Calculated properties

formula & symmetry & case & theory & remark & result & experimental value \\
\hline
beta-SbO$_{2}$ & C2/c, #15 & - & DFT (r2SCAN) & - & energy above hull (E$_{hull}$) 0.0 meV per atom; cohesive energy (E$_{coh}$) 4.24 eV atom⁻¹; crystal density 6.61 g cm⁻³; ΔE$_{f}$ with SOC -1.485 eV atom⁻¹ & Sb2O4 (phase not stated): cohesive energy 4.1853 eV per atom (0 K), density 6.695 g/cm³ (specific gravity), formation enthalpy -907.5 kJ/mol (298 K) \\
Cs2CdPbO4 & P2/m & - & DFT (r2SCAN) & - & formation enthalpy -1.27 eV atom⁻¹ & - \\
Ba$_{3}$P$_{2}$ & P$\bar{3}$m1, #164 & - & PET-OMAD-S (machine-learned potential) & - & min. optical phonon freq. at Γ (imag. as negative) 68.53 1/cm & - \\
ZrNb$_{3}$C$_{3}$ & R3m, #160 & under 3 GPa & DFT (r2SCAN) & - & volume change -1.318 % & - \\
BiP9 & P21 & (010) surface & DFT (r2SCAN) & - & specific surface energy 0.04 J/m2 & - \\
Mg2Rh5GeSi2 & P4/mbm & - & DFT (r2SCAN) & - & colour parameter L* 78; CIE 1976 a* coordinate 1; CIELAB b* (+ yellow, − blue) 5; CIELAB chroma C* 5 & - \\
spinel Yb$_{2}$MgSe$_{4}$ & - & - & r2SCAN+rVV10 & - & Bader volume averaged over Yb sites 15.2 Å3; Bader volume averaged over Mg sites 7.0 Å3; Bader volume averaged over Se sites 37.9 Å3 & - \\
TiCoIr2 & P4/mmm & - & DFT (r2SCAN) & - & number of electrons in occupied 3d states per Ti atom 2.9; centroid of the occupied Ti 3d PDOS (E$_{F}$ = 0) -2.70 eV; number of electrons in occupied 3d states per Co atom 7.7; centroid of the occupied Co 3d PDOS (E$_{F}$ = 0) -2.16 eV; number of electrons in occupied 5d states per Ir atom 8.0; centroid of the occupied Ir 5d PDOS (E$_{F}$ = 0) -3.25 eV & - \\
Hf2TaWSi2 & Pmn21 & 2 + 2 superlattice & DFT (r2SCAN) & - & optical reflectance for 589 nm light 53.04 %; n at 589 nm 3.651; n at 193 nm 1.987; optical extinction coefficient at a wavelength of 193 nm 2.073 & - \\
AlGeTe$_{3}$ & Cmc2$_{1}$, #36 & - & hybrid DFT (HSE06) & - & calculated bandgap energy 0.00 eV & - \\
As$_{29}$Se$_{53}$Te$_{18}$ glass & - & - & r2SCAN+rVV10 & a learned potential made the glass & Born effective charge averaged over As atoms 1.80 e; Born effective charge averaged over Se atoms -1.14 e; Born effective charge averaged over Te atoms 0.51 e & - \\
Ti$_{3}$Ir$_{2}$NiZn$_{3}$ & P$\bar{6}$2m, #189 & fixed Ti$_{3}$Ir$_{2}$NiAl$_{3}$ cell & r2SCAN+rVV10 & - & calculated bandgap energy 0.00 eV & - \\
TlYCrCl6 & C2 & - & hybrid DFT (HSE06) & - & calculated bandgap energy 3.29 eV & - \\
Rb$_{2}$LaAgI$_{6}$ & P$\bar{3}$m1, #164 & - & PET-MAD-S 1.6 (machine-learned potential) & - & min. optical phonon freq. at Γ (imag. as negative) 13.00 1/cm & - \\
Ti3ZrBi2P2 & P3m1 & - & DFT (PBEsol) & - & cell volume per atom 19.0 Å³/atom & - \\
Re$_{2}$Al & I4/mmm, #139 & - & DFT (r2SCAN) & - & colour parameter L* 74; CIE 1976 a* coordinate 2; CIELAB b* (+ yellow, − blue) -3; CIELAB chroma C* 4 & - \\
Pt in place of Ni at the interface of NiSi0.5Ge0.5(10-1) on Si0.5Ge0.5(111) & - & 1.88×10¹⁴ per cm² & DFT (r2SCAN) & an idealized interface; this method failed its lab check & segregation energy from bulk NiSi$_{0.5}$Ge$_{0.5}$ -0.26 eV; ΔΦ$_{Bn}$ (doped − undoped) -0.03 eV & - \\
Y$_{4}$SiSeS$_{2}$ & P2/m, #10 & - & DFT (r2SCAN) & - & elastic constant C$_{44}$ 69.7 GPa; elastic constant C$_{55}$ 69.9 GPa; elastic constant C$_{66}$ 56.3 GPa; elastic constant C$_{15}$ -21.8 GPa; elastic constant C$_{25}$ 20.9 GPa; elastic constant C$_{35}$ 1.5 GPa & - \\
La$_{2}$Mn$_{3}$CuGe$_{4}$ & P$\bar{4}$m2, #115 & - & DFT (r2SCAN) & - & number of electrons in occupied 3d states per Cu atom 9.7; centroid of the occupied Cu 3d PDOS (E$_{F}$ = 0) -3.33 eV; number of electrons in occupied 4s states per Ge atom 1.4; centroid of the occupied Ge 4s PDOS (E$_{F}$ = 0) -9.02 eV; number of electrons in occupied 4p states per Ge atom 3.2; centroid of the occupied Ge 4p PDOS (E$_{F}$ = 0) -2.99 eV & - \\
Tl$_{2}$NbBr$_{2}$Cl$_{4}$ & C2/m, #12 & - & r2SCAN+rVV10 & - & antiferromagnetic transition temperature 15 K; mean-field estimate of the ordering temperature 22 K; asymptotic Curie temperature -25 K; energy span of the magnon dispersion 12 meV; maximum spin-wave velocity 9.9 km s⁻¹; slowest magnon speed 3.0 km s⁻¹ & - \\
rock-salt SrO & Fm-3m & -0.8% biaxial strain in the (001) plane & DFT (LDA) & without LO-TO splitting & top zone-centre optical mode 236 1/cm & unstrained SrO (Fm-3m): highest zone-centre phonon 227 cm⁻¹ (infrared dielectric response) \\
NiSbAs & Pmn2$_{1}$, #31 & - & DFT (r2SCAN) & - & formation enthalpy -0.23 eV atom⁻¹ & - \\
Fe$_{7}$SnN$_{2}$ & P4/mmm, #123 & - & DFT (r2SCAN) & - & bare Drude plasma energy 2.35 eV; minimum unscreened plasma energy over polarizations 1.79 eV; lowest volume plasmon energy E$_{p}$ 15.97 eV; solar-weighted absorptance of an optically thick sample 42 %; luminous transmittance of a 10 nm thick film 19 %; hyperbolic bandwidth 0.00 eV & - \\
AgCuF$_{6}$ & R$\bar{3}$, #148 & +2.4% (11$\bar{2}$0) biaxial strain & SevenNet-0 (machine-learned potential) & without LO-TO splitting & top zone-centre optical mode 412 1/cm & - \\
La$_{3}$BiN & P$\bar{1}$, #2 & - & r2SCAN+rVV10 & - & energy above hull (E$_{hull}$) 74 meV per atom; cohesive energy (E$_{coh}$) 5.15 eV atom⁻¹; crystal density 7.77 g cm⁻³; ΔE$_{f}$ with SOC -1.132 eV atom⁻¹ & - \\
Ho2K2S6U & C2/m, monoclinic & - & r2SCAN+rVV10 & - & formation enthalpy -2.08 eV atom⁻¹ & - \\
YWN3 & P21/m & - & r2SCAN with spin–orbit coupling & - & S (undoped, τ ∝ 1/DOS, 900 K) -907 uV/K & - \\
Pb$_{3}$TiO$_{5}$ & P2$_{1}$, #4 & T = 300 K & DFT (r2SCAN) & - & upper cut-off frequency enclosing 50% of the integrated spectral thermal conductivity κ(ω) for 100 nm grains 30 1/cm; upper cut-off frequency enclosing 90% of the integrated spectral thermal conductivity κ(ω) for 100 nm grains 326 1/cm & - \\
Mg3SnTe4 & P2/c & - & r2SCAN+rVV10 & - & square root of the per-axis mean-square displacement (MSD) of Mg at 298 K 0.136 angstrom; square root of the per-axis mean-square displacement (MSD) of Sn at 298 K 0.118 angstrom; square root of the per-axis mean-square displacement (MSD) of Te at 298 K 0.108 angstrom & - \\
C$_{9}$H$_{6}$CoN$_{6}$O$_{2}$ & C2/m, #12 & - & r2SCAN+rVV10 & - & energy above hull (E$_{hull}$) 270 meV per atom; cohesive energy (E$_{coh}$) 5.20 eV atom⁻¹; crystal density 1.92 g cm⁻³ & - \\
amorphous Si33Se57Te10 & - & - & DFT (r2SCAN) & a learned potential made the glass & static relative permittivity ε$_{r}$ 6.321 & - \\
K$_{3}$CePu$_{2}$O$_{9}$ & Cm, #8 & - & DFT (r2SCAN) & - & energy above hull (E$_{hull}$) 49 meV per atom; cohesive energy (E$_{coh}$) 5.36 eV atom⁻¹; crystal density 6.16 g cm⁻³; ΔE$_{f}$ with SOC -2.842 eV atom⁻¹ & - \\